Calculated properties

DFT-r2SCAN run on monoclinic Co3Rh2Se8 (C2/m, no. 12) finished: energy above hull = 36 meV/atom, cohesive energy = 3.87 eV/atom, states at Fermi level = 0.32 per eV per atom, unenhanced Sommerfeld coefficient = 9.9 mJ/(mol K²), density = 7.07 g/cm³
r2SCAN+rVV10 run on tetragonal CH5B9Br5Cs (P4/nmm, no. 129) finished: isochoric heat capacity (50 K) = 105 J/(mol K), isochoric heat capacity (100 K) = 149 J/(mol K), isochoric heat capacity (200 K) = 218 J/(mol K), isochoric heat capacity (298 K) = 286 J/(mol K), isochoric heat capacity (600 K) = 407 J/(mol K), isochoric heat capacity (1000 K) = 462 J/(mol K)
r2SCAN+rVV10 run on PuHfCl6 (C2/m) finished: energy above hull = 66 meV/atom, cohesive energy = 4.51 eV/atom, states at Fermi level = 0.20 per eV per atom, unenhanced Sommerfeld coefficient = 3.68 mJ/(mol K²), density = 4.82 g/cm³, formation energy with spin-orbit coupling = -2.191 eV/atom
DFT-r2SCAN run on MnNi4In (F-43m) finished: energy above hull = 77 meV/atom, cohesive energy = 4.17 eV/atom, states at Fermi level = 0.60 per eV per atom, unenhanced Sommerfeld coefficient = 8.52 mJ/(mol K²), density = 8.80 g/cm³
DFT-r2SCAN run on SrAl2O4 (P21) finished: volume at 300 K = 13.85 Å³/atom, density at 300 K = 3.52 g/cm³, static bulk modulus = 86 GPa, bulk modulus at 0 K = 84 GPa, bulk modulus at 300 K = 83 GPa, heat capacity at constant pressure at 300 K = 123.2 J/(mol K) [experimental value: volume 13.71 Å³/atom (diffraction), heat capacity 119.03 J/(mol K) (298 K)]
PBEsol+DMFT run on hexagonal TiAgGa (P63/mmc, no. 194) finished: electronic heat capacity coefficient γ = 10.854 mJ/(mol K²)
a learned potential, harmonic, on a structure that the potential relaxed and DFT didn't run on monoclinic K2Mg3S4 (P2/c, no. 13), element: K finished: ratio of the lowest phonon gap's upper edge to its lower (1 if there is no gap) by a learned potential = 1, zero-point energy by a learned potential = 39.1 meV per atom, vibrational entropy at 298 K by a learned potential = 275.4 J/(mol K), mean frequency of K's vibrations by a learned potential = 91 cm⁻¹
r2SCAN+rVV10 run on monoclinic SrLa2PuAs4 (P2/m, no. 10) finished: energy above hull = 48 meV/atom, cohesive energy = 4.83 eV/atom, states at Fermi level = 0.26 per eV per atom, unenhanced Sommerfeld coefficient = 4.96 mJ/(mol K²), density = 6.61 g/cm³, formation energy with spin-orbit coupling = -1.544 eV/atom
PBEsol+DMFT run on rhombohedral Co3GaVSe8 (R3m, no. 160) finished: electronic heat capacity coefficient γ = 20.40 mJ/(mol K²)
DFT-r2SCAN run on Y3Co4Ge4 (Immm) finished: energy above hull = 65 meV/atom, cohesive energy = 4.80 eV/atom, states at Fermi level = 0.61 per eV per atom, unenhanced Sommerfeld coefficient = 15.8 mJ/(mol K²), density = 6.97 g/cm³
r2SCAN+U+rVV10 run on triclinic MnSb2F12 (P-1, no. 2) finished: vibrational entropy (50 K) = 44 J/(mol K), vibrational entropy (100 K) = 120 J/(mol K), vibrational entropy (200 K) = 264 J/(mol K), vibrational entropy (298 K) = 375 J/(mol K), vibrational entropy (600 K) = 608 J/(mol K), vibrational entropy (1000 K) = 790 J/(mol K)
PET-MAD, harmonic, on a structure that the potential relaxed and DFT didn't run on triclinic PtIn2GeS5 (P-1, no. 2) finished: ratio of the lowest phonon gap's upper edge to its lower (1 if there is no gap) by a learned potential = 1.02, zero-point energy by a learned potential = 37.7 meV per atom, vibrational entropy at 298 K by a learned potential = 276.3 J/(mol K)
PBEsol+DMFT run on WCoGe (P-62m), (10-10) surface, 10.4 Å film (remark: doubtful: the cells may differ in a second way, such as a distortion that only some of them made, so their differences needn't come from the stated change) finished: electronic heat capacity coefficient γ = 11.097 mJ/(mol K²)
DFT-r2SCAN run on hexagonal Ca3PtGa3Si2 (P-62m, no. 189) finished: energy above hull = 90 meV/atom, cohesive energy = 3.98 eV/atom, states at Fermi level = 0.28 per eV per atom, unenhanced Sommerfeld coefficient = 5.94 mJ/(mol K²), density = 5.43 g/cm³, formation energy with spin-orbit coupling = -0.667 eV/atom
r2SCAN+U run on double perovskite barium manganese tungstate (Ba2MnWO6) finished: isochoric heat capacity (50 K) = 49 J/(mol K), isochoric heat capacity (100 K) = 109 J/(mol K), isochoric heat capacity (200 K) = 174 J/(mol K), isochoric heat capacity (298 K) = 205 J/(mol K), isochoric heat capacity (600 K) = 236 J/(mol K), isochoric heat capacity (1000 K) = 244 J/(mol K)
DFT-r2SCAN run on monoclinic Cu6Au3Ge (P21/m, no. 11) finished: energy above hull = 43 meV/atom, cohesive energy = 3.75 eV/atom, states at Fermi level = 0.28 per eV per atom, unenhanced Sommerfeld coefficient = 6.7 mJ/(mol K²), density = 12.57 g/cm³, formation energy with spin-orbit coupling = -0.007 eV/atom
DFT-r2SCAN run on triclinic Lu4Zr3O12 (P-1, no. 2) finished: isochoric heat capacity (50 K) = 61 J/(mol K), isochoric heat capacity (100 K) = 156 J/(mol K), isochoric heat capacity (200 K) = 298 J/(mol K), isochoric heat capacity (298 K) = 370 J/(mol K), isochoric heat capacity (600 K) = 443 J/(mol K), isochoric heat capacity (1000 K) = 462 J/(mol K)
r2SCAN, harmonic run on rhombohedral Cu7Be6 (R-3m, no. 166) finished: ratio of the lowest phonon gap's upper edge to its lower (1 if there is no gap) by r2SCAN = 1.19, zero-point energy by r2SCAN = 58.4 meV per atom, vibrational entropy at 298 K by r2SCAN = 285 J/(mol K)
DFT-r2SCAN run on TbCr2Si2 (I4/mmm) finished: energy above hull = 0.0 meV/atom, states at Fermi level = 0.42 per eV per atom, unenhanced Sommerfeld coefficient = 4.95 mJ/(mol K²), density = 6.23 g/cm³, net moment without 4f moments = 0.00 μB per formula unit
PBEsol+DMFT run on hexagonal ruthenium monoboride(10-10) slab (RuB) (P63/mmc, no. 194), 4.9 Å film finished: electronic heat capacity coefficient γ = 2.900 mJ/(mol K²)
r2SCAN+rVV10 run on orthorhombic SrCa2Ni (Cmcm, no. 63) finished: energy above hull = 88 meV/atom, cohesive energy = 2.78 eV/atom, states at Fermi level = 0.54 per eV per atom, unenhanced Sommerfeld coefficient = 5.08 mJ/(mol K²), density = 2.90 g/cm³
PBEsol+DMFT run on trigonal Rh2Al2Sn (P-3m1, no. 164) finished: electronic heat capacity coefficient γ = 5.175 mJ/(mol K²)
PBEsol+DMFT run on rhombohedral Sr2NiCu (R3m, no. 160) finished: electronic heat capacity coefficient γ = 8.596 mJ/(mol K²)
PBEsol+DMFT run on orthorhombic Mn3FeC4 (Pmm2, no. 25) finished: electronic heat capacity coefficient γ = 89.44 mJ/(mol K²)